Simulation summary

Formula  Symmetry  Case  measured  Theory  Volume [Å³ per atom]
cubic K2TeBr6  Fm-3m  -3% uniaxial strain along [001]  unstrained K2TeBr6 (Fm-3m): volume 34.47 Å³/atom (diffraction)  HSE06  35
Na3GeSe3  P21/c  -  -  r²SCAN+rVV10  25
NiCoZr4  I422  -  -  r²SCAN  18
Sn3Rb6Cl14  P3  -  -  r²SCAN+rVV10  36